PET-OMAD-S (machine-learned potential) run on Ge5C3 (P-43m) finished: V/N = 14.3 Å^3/atom
r2SCAN+rVV10 run on Mn2I3Br (P3m1) finished: V/N = 31.7 Å^3/atom
r2SCAN+rVV10 run on LuOF (P4/nmm) finished: V/N = 12.8 Å^3/atom
SevenNet-0+D3(BJ) (machine-learned potential) run on ordered Sc0.5Al0.5N (R3m), +0.5% uniaxial strain along [1-100] finished: V/N = 12.2 Å^3/atom
r2SCAN+rVV10 run on NaB2O2N (Fmm2) finished: V/N = 10.0 Å^3/atom
r²SCAN run on Rh3IrBiSb3 (Pm) finished: V/N = 19.2 Å^3/atom
HSE run on PbHfO3 (I4cm) finished: V/N = 14.2 Å^3/atom; vs measured: PbHfO3 (Pbam): volume 13.97 Å³/atom (diffraction)
r²SCAN run on BaSrNF (R3m) finished: V/N = 20.8 Å^3/atom
r2SCAN+D4 run on LaAcMo2N6 (Pc) finished: V/N = 13.3 Å^3/atom
r2SCAN+rVV10 run on TeO2 (Pna2_1) finished: V/N = 17.3 Å^3/atom; vs measured: TeO2 (P41212): volume 14.70 Å³/atom (diffraction)
r²SCAN run on α-Sn (Fd-3m) finished: V/N = 35.4 Å^3/atom; vs measured: volume 34.19 Å³/atom (diffraction)
rev-vdW-DF2 run on SeS2 (P-3m1) finished: V/N = 21.0 Å^3/atom
GGA-PBEsol run on CaF2 (Fm-3m) finished: V/N = 13.3 Å^3/atom; vs measured: volume 13.58 Å³/atom (diffraction)
GGA-PBEsol run on Al3PSb2 (I-4m2) finished: V/N = 26.1 Å^3/atom
r2SCAN+U run on CoCr2O7 (R-3c) finished: V/N = 16.0 Å^3/atom
GGA-PBE run on NbRhCoAl (P4mm) finished: V/N = 13.8 Å^3/atom
PW91 run on wurtzite ZnO, -1.5% biaxial strain in the (0001) plane finished: V/N = 12.1 Å^3/atom; vs measured: unstrained ZnO (P63mc): volume 11.90 Å³/atom (298 K, diffraction)
GGA-PBEsol run on PdTl2 (I4/mcm) finished: V/N = 21.7 Å^3/atom; vs measured: volume 21.58 Å³/atom (diffraction)
PET-MAD-S 1.6 (machine-learned potential) run on ordered Sn0.125Ge0.125Si0.75 (P3m1), 2 + 2 superlattice finished: V/N = 22.1 Å^3/atom
rev-vdW-DF2 run on hexagonal Ge2Sb2Te5 (P-3m1) finished: V/N = 30.7 Å^3/atom
GGA-PBE run on ordered Si0.5Sn0.5 (P-6m2) finished: V/N = 27.9 Å^3/atom
GGA-PBEsol run on CdHgO2 (P4/mmm), 3 + 3 superlattice finished: V/N = 13.5 Å^3/atom; vs measured: CdHgO2 (C2/m): volume 15.04 Å³/atom (diffraction)
Stillinger-Weber (force field) run on cubic ZnSe, at 2 GPa finished: V/N = 22.1 Å^3/atom; vs measured: ZnSe (F-43m) at ambient pressure: volume 22.76 Å³/atom (diffraction)
r²SCAN run on Zr2Nb5Rh6 (R-3m) finished: V/N = 16.6 Å^3/atom